## Li16BaLa7Al7SiO32 (I-4, #82)
PBEsol ΔSCF, scaled to measurement results
estimated position of the lowest-energy 4f–5d absorption of trivalent cerium: 3.25 eV

## ZrCu2 (Cmcm, #63)
hybrid DFT (HSE06) results
remark: without LO-TO splitting
ω_max(Γ): 208 cm^-1

## BaMg2S3 (Immm), at 600 K
DFT (r2SCAN) results
phonon frequency at 50% of cumulative κ_lat (grain size 100 nm): 124 cm^-1
phonon frequency at 90% of cumulative κ_lat (grain size 100 nm): 276 cm^-1

## AgBi4F13 (I-4, #82)
r²SCAN shifted to the HSE06 gap results
real part of the refractive index at 589 nm with the electric field perpendicular to c: 1.80
nc(589 nm): 1.81